Calculated properties

CsBaAs3 (space group C2/m) by r²SCAN+rVV10 -> cesium electric field gradient (V_zz) -5.63 ×10²¹ V/m², quadrupole asymmetry parameter for cesium 0.89, absolute value of the nuclear quadrupole coupling constant of cesium 0.467 MHz, highest Cs NQR frequency 0.092 MHz, barium electric field gradient (V_zz) 6.15 ×10²¹ V/m², quadrupole asymmetry parameter for barium 0.31
SrCaSn (space group Pnma) by DFT (LDA) -> atomic volume 32.4 Å^3/atom; vs observed: volume = 35.12 Å³/atom (diffraction)
PuCu2Si2 (space group I4/mmm) by DFT (r2SCAN) -> copper electric field gradient (V_zz) -1.68 ×10²¹ V/m², quadrupole asymmetry parameter for copper 0.06, absolute value of the nuclear quadrupole coupling constant of copper 8.92 MHz, highest Cu NQR frequency 4.46 MHz, silicon electric field gradient (V_zz) 1.68 ×10²¹ V/m², quadrupole asymmetry parameter for silicon 0.04
Sc2O3, B migration by the interstitial mechanism, bixbyite, charge +3 by DFT (r2SCAN) (remark: this method missed its lab check) -> migration energy for three-dimensional diffusion 2.23 eV
Rh2InGa (space group P4/mmm) by DFT (r2SCAN) -> real part ε_1 of the complex permittivity for 633 nm light 1.0, ε_2 at 633 nm 14
CsRbHfF4Br2 (space group P2/m), 2 + 2 superlattice by PET-MAD-S 1.6+D3(BJ) (machine-learned potential) (remark: doubtful: it relaxed to a cell whose proportions differ from the given one's by over 8%) -> atomic volume 25.1 Å^3/atom
Ti6PtZn5 (space group Cmmm) by DFT (r2SCAN) -> net spin moment 0.00 Bohr magnetons per atom
La3Pt6Cu2Au (space group C2/m) by hybrid DFT (HSE06) -> mean density of states in a window of roughly ±0.4 eV centred on E_F 0.205 states/eV per atom
Cu5Ge2 (space group Cmcm) by DFT (r2SCAN) -> bare Drude plasma energy 7.31 eV, lowest of the three principal unscreened plasma energies 5.97 eV, lowest volume plasmon energy E_p 16.31 eV, plasmonic quality factor −ε_1/ε_2 at 633 nm 2.0, fraction of incident sunlight absorbed by an opaque specimen 21 %, fraction of daylight transmitted by a 10-nm-thick film 39 %
TaGeNi12Ga2 (space group I4/mmm) by MS1 -> mean density of states in a window of roughly ±0.4 eV centred on E_F 0.705 states/eV per atom
Rh3CuZn4 (space group I4/mmm) by DFT (r2SCAN) -> real part ε_1 of the complex permittivity for 633 nm light -4.9, ε_2 at 633 nm 19
InSn7 (space group I-42m) by hybrid DFT (HSE06) -> atomic volume 27.2 Å^3/atom